First-principles data

In the lab, Ba2La2NiW2O12 (R-3) shows an ordered moment of 1.94 μB (for Ni, 1.7 K, neutron powder diffraction). Ba2La2NiW2O12 (space group R-3m) was studied in HSE, where its magnitude of the largest Ni magnetic moment within atomic spheres equals 1.71 μB.
Within HSE, Ag3NiCl8 (space group C2/m) is found to have a magnitude of the largest Ni magnetic moment within atomic spheres of 1.70 μB, a magnitude of the largest Ag magnetic moment within atomic spheres of 0.41 μB and a magnitude of the largest Cl magnetic moment within atomic spheres of 0.27 μB.
Within HSE, V3O(PO4)3 (space group P21/m) is found to have a magnitude of the largest V magnetic moment within atomic spheres of 1.54 μB.
Rb2MnV2O7 (space group P42/mnm) was studied in HSE, where its magnitude of the largest Mn magnetic moment within atomic spheres equals 4.05 μB.
Tl2CdMoF6 (space group Fm-3m) was studied in HSE, where its magnitude of the largest Mo magnetic moment within atomic spheres equals 1.79 μB.
Sr3IO7 (space group Cm) was studied in HSE, where its magnitude of the largest O magnetic moment within atomic spheres equals 0.85 μB.
Ag2CuHF6 (space group Pmn21) was studied in HSE, where its magnitude of the largest Cu magnetic moment within atomic spheres equals 0.79 μB, its magnitude of the largest Ag magnetic moment within atomic spheres equals 0.33 μB and its magnitude of the largest F magnetic moment within atomic spheres equals 0.11 μB.
Within HSE, Co3Se4O10Cl2 (space group C2/m) is found to have a magnitude of the largest Co magnetic moment within atomic spheres of 2.63 μB.
CoPd2F9 (space group C2) was studied in HSE, where its magnitude of the largest Co magnetic moment within atomic spheres equals 2.65 μB and its magnitude of the largest Pd magnetic moment within atomic spheres equals 0.34 μB.
Within HSE, NaMn3Cl8 (space group C2/m) is found to have a magnitude of the largest Mn magnetic moment within atomic spheres of 4.47 μB.
Within HSE, Cu2RhCl6 (space group P-1) is found to have a magnitude of the largest Cu magnetic moment within atomic spheres of 0.35 μB.
Within HSE, (NH4)2Fe3(P2O7)2·2H2O (space group P21/c) is found to have a magnitude of the largest Fe magnetic moment within atomic spheres of 3.53 μB.
Ba2CuTaS6 (space group P-3m1) was studied in HSE, where its magnitude of the largest Cu magnetic moment within atomic spheres equals 0.52 μB and its magnitude of the largest S magnetic moment within atomic spheres equals 0.15 μB.
Within HSE, Li2WBr6 (space group R-3) is found to have a magnitude of the largest W magnetic moment within atomic spheres of 1.36 μB.
InCrO2 (space group R-3m) was studied in HSE, where its magnitude of the largest Cr magnetic moment within atomic spheres equals 2.47 μB.
TlLa2NiO6 (space group P21/c) was studied in HSE, where its magnitude of the largest Ni magnetic moment within atomic spheres equals 0.96 μB.
Within HSE, CsRa2Ni2F9 (space group R3m) is found to have a magnitude of the largest Ni magnetic moment within atomic spheres of 1.74 μB.
FeI3Br4 (space group Imm2) was studied in HSE, where its magnitude of the largest Fe magnetic moment within atomic spheres equals 3.88 μB and its magnitude of the largest Br magnetic moment within atomic spheres equals 0.16 μB.
CeHoEr2N4 (space group P2/m) was studied in HSE (remark: 4f moments left out), where its magnitude of the largest Ce magnetic moment within atomic spheres equals 0.74 μB.
NaPdH2F8 (space group P-1) was studied in HSE, where its magnitude of the largest Pd magnetic moment within atomic spheres equals 0.41 μB and its magnitude of the largest F magnetic moment within atomic spheres equals 0.17 μB.
Na2CdMnCl6 (space group R3) was studied in HSE, where its magnitude of the largest Mn magnetic moment within atomic spheres equals 4.50 μB.
Na4(O2)F5 (space group C2/m) was studied in HSE, where its magnitude of the largest O magnetic moment within atomic spheres equals 0.28 μB.
UV2O6 (space group P42/mnm) was studied in HSE, where its magnitude of the largest V magnetic moment within atomic spheres equals 1.50 μB and its magnitude of the largest U magnetic moment within atomic spheres equals 0.21 μB.
Ca2Cu(PO4)2 (space group P-1) was studied in HSE, where its magnitude of the largest Cu magnetic moment within atomic spheres equals 0.76 μB.